Calculations on B2 AuZn (Pm-3m) (+0.5% uniaxial strain along [111]) with GGA-PBE yield a calculated band-gap energy of 0.0 eV. When unstrained AuZn (CsCl type, Pm-3m) is measured, the band gap is 0 eV (a metal, no gap). With GGA-PBEsol, we obtain for MnNNi (P4/mmm) an αK_T (PBEsol, 300 K) of 4.45 MPa/K. Calculations on L12 Au3Cu with DFT-LDA yield a volume per atom of 16 Å3/atom. As measured, it has a volume of 15.58 Å³/atom (diffraction). With GGA-PBEsol, we obtain for La2Cu2In (P4/mbm) a ξ0 (clean limit) of 224 nm, an electron–phonon coupling constant times mean square phonon energy of 66 meV², a superconducting gap variation over the Fermi surface of 27 %, a λL (clean limit) of 74 nm and an ω_log of 8.3 meV. Calculations on BiClTe (P4/nmm) with r2SCAN+rVV10 yield a density ρ of 7.60 g/cm³, an E_hull (compound itself excluded from the hull) of 139 meV per atom and a cohesive energy of the solid of 2.70 eV/atom. With r²SCAN, we obtain for Be2Zr (P6/mmm) a density ρ of 4.43 g/cm³, an E_hull (compound itself excluded from the hull) of 23 meV per atom, a cohesive energy of the solid of 4.62 eV/atom and a DOS at EF of 0.56 per eV per atom. Experiment gives it a density of 4.429 g/cm³ (X-ray density). Calculations on Rb2LiAgPo2 (P-4m2) with r2SCAN+rVV10 yield a shear modulus G of 10 GPa and an E of 26 GPa. Calculations on MgZnO2 (R3m) (+1.5% biaxial strain in the (0001) plane) with DFT-LDA yield a wavenumber of the lowest-lying optical phonon at the Brillouin zone centre (negative if imaginary) of 118.2 cm-1. Calculations on CrSiN2 (I-42d) with r2SCAN+rVV10 yield a maximum magnetic moment on an individual atom of 2.81 μ_B and a magnetization of 0.00 T. Calculations on Al2Be9P8 (P-4) with diffusion Monte Carlo on cohesion (with LDA's fixed nodes) yield an atomisation energy per atom calculated with diffusion QMC of 3.77 eV/atom. Calculations on tetragonal GeS2 (I-42d) with HSE06@PBE yield a calculated band-gap energy of 3.5 eV. Experiment gives GeS2 (phase not stated) a band gap of 3.4 eV. With PBE+D3(BJ), we obtain for a sheet of α-OSn (P4/nmm) (2 ML) an energy of cleavage of 0.6 J/m2. With r2SCAN+rVV10, we obtain for Ni2TiTe2 (C2/m) a density ρ of 6.92 g/cm³, a cohesive energy of the solid of 4.46 eV/atom and a DOS at EF of 0.111 per eV per atom. With GGA-PBE, we obtain for L21 FeRu2Si a volume per atom of 13 Å3/atom. With r²SCAN, we obtain for YThH4 (P4/mmm) a ΔEf of -0.7 eV/atom. With r2SCAN+rVV10, we obtain for GaITe (P3m1) a ΔEf of -0.5 eV/atom. With r2SCAN+rVV10, we obtain for Li5OP (Cmc2_1) a volume per atom of 11 Å3/atom. With PET-OMAD-S (machine-learned potential), we obtain for LiPt5 (P6/mmm) a wavenumber of the lowest-lying optical phonon at the Brillouin zone centre (negative if imaginary) of -76.85 cm-1. With GGA-PBEsol, we obtain for AgAlSi (P4/nmm) a bulk modulus of 87 GPa. Calculations on In2NAs (P-4m2) with GGA-PBE yield a volume per atom of 22 Å3/atom. With r²SCAN, we obtain for AsF4Li (C2) a density ρ of 2.80 g/cm³, an E_hull (compound itself excluded from the hull) of 60 meV per atom and a cohesive energy of the solid of 3.84 eV/atom. Calculations on wurtzite BP with GGA-PBEsol yield a wavenumber of the lowest-lying optical phonon at the Brillouin zone centre (negative if imaginary) of 209.8 cm-1, a ⟨ε∞⟩ of 9.222, a directionally averaged long-wavelength refractive index of 3.037 and a birefringence (ne − no) of 0.084. As measured, BP (F-43m) has a refractive index of 3.34 (at 458 nm, 298 K, Brewster angle). As measured, BP (zinc-blende, F-43m) has an electronic permittivity of 8.2. With PBEsol with the coupling to phonons, we obtain for CoLiSe4Ta (R3m) a γ of 17.48 mJ/(mol K²). With PBE+D3, we obtain for a sheet of CuI (P3m1) (1-layer-thick film) an energy of cleavage of 0.3 J/m2.